Computed values

[r2SCAN meta-GGA] Au₅CuMg₆ (space group No. 65): formation enthalpy = -0.52 eV/atom
[r2SCAN meta-GGA] PON (space group Cc): formation enthalpy = -1.26 eV/atom; vs experiment: PON (alloy, I-42d): formation enthalpy -371.7 kJ/mol (298 K, high-temperature solution calorimetry in sodium molybdate melt)
[r2SCAN meta-GGA] Al₄GaPd₃Y₂ (space group No. 115): formation enthalpy = -0.82 eV/atom
[GGA-PBEsol] Ag₂Bi₂CuFr₃ (space group No. 12): formation enthalpy = -0.13 eV/atom
[r2SCAN meta-GGA] O₅RaSi₂ (space group No. 15): formation enthalpy = -3.14 eV/atom
[GGA-PBEsol] Cd6S5Se (space group P31m): formation enthalpy = -0.63 eV/atom
[r²SCAN+rVV10] SeSi₄ (space group No. 63): formation enthalpy = -0.11 eV/atom
[DFT-LDA] NbW3RuC5 (space group P3m1) (remark: doubtful: it includes the strain energy of another functional's geometry): formation enthalpy = -0.09 eV/atom
[r²SCAN+U] α-MnMoO4 (space group C2/m): formation enthalpy = -2.05 eV/atom; vs experiment: formation enthalpy -284.8 kcal/mol, or -2.058 eV/atom (298 K, solution calorimetry)
[SOGGA] HfTi5Sn2O (space group Cm) (remark: doubtful: it includes the strain energy of another functional's geometry): formation enthalpy = -0.95 eV/atom
[r2SCAN meta-GGA] PdPt₃Rh₃ (space group No. 148): formation enthalpy = -0.01 eV/atom
[r2SCAN meta-GGA] SrV₂O₆ (strontium metavanadate) (space group No. 12): formation enthalpy = -2.80 eV/atom
[DFT-LDA] GeN₂OSi (space group No. 9): formation enthalpy = -1.35 eV/atom
[PET-OMat-S (machine-learned potential)] Cu3AgIn2 (space group P1) (remark: doubtful): formation enthalpy = 0.03 eV/atom
[r2SCAN meta-GGA] mäkinenite (nickel(II) selenide): formation enthalpy = -0.34 eV/atom; vs experiment: NiSe (phase not stated): formation enthalpy -14.7 kcal/mol (precipitated)
[r²SCAN+U] BCoO₃ (space group No. 167): formation enthalpy = -1.88 eV/atom
[r2SCAN meta-GGA] AgCMnY₂ (space group No. 123): formation enthalpy = -0.38 eV/atom
[r2SCAN meta-GGA] Ag₉In₂Sr₃ (space group No. 71): formation enthalpy = -0.24 eV/atom
[r2SCAN meta-GGA] Au₂CaGe₂ (space group No. 139): formation enthalpy = -0.36 eV/atom
[r2SCAN meta-GGA] CoFeNiPt (space group No. 47): formation enthalpy = -0.22 eV/atom
[r²SCAN+U+rVV10] CsI₃Ti (space group No. 15): formation enthalpy = -1.37 eV/atom
[MS2] Ag₃Co₅Sn₄Zr₄ (space group No. 215) (remark: doubtful: it includes the strain energy of another functional's geometry): formation enthalpy = -0.33 eV/atom
[GGA-PBEsol] FeMn₄Ni₄ (space group No. 139) (remark: not the ground state; doubtful): formation enthalpy = 0.00 eV/atom
[r2SCAN meta-GGA] Au₈NiPt (space group No. 83): formation enthalpy = 0.05 eV/atom
[r²SCAN+rVV10] PS2 (space group C2): formation enthalpy = -0.12 eV/atom
[r2SCAN meta-GGA] C₂Hf₄PSi (space group No. 187): formation enthalpy = -1.04 eV/atom
[r2SCAN meta-GGA] Cu₄Y₃Zn₄ (space group No. 71): formation enthalpy = -0.29 eV/atom
[GGA-PBEsol] AuBaSi (space group No. 51): formation enthalpy = -0.59 eV/atom
[r2SCAN meta-GGA] BeCaO₆Si₂ (space group No. 15): formation enthalpy = -3.11 eV/atom
[r2SCAN meta-GGA] In₂IrLa₅ (space group No. 55): formation enthalpy = -0.62 eV/atom
[r2SCAN meta-GGA] NbPtZn (space group No. 71): formation enthalpy = -0.58 eV/atom
[r2SCAN meta-GGA] BCuS₂ (space group No. 122): formation enthalpy = -0.46 eV/atom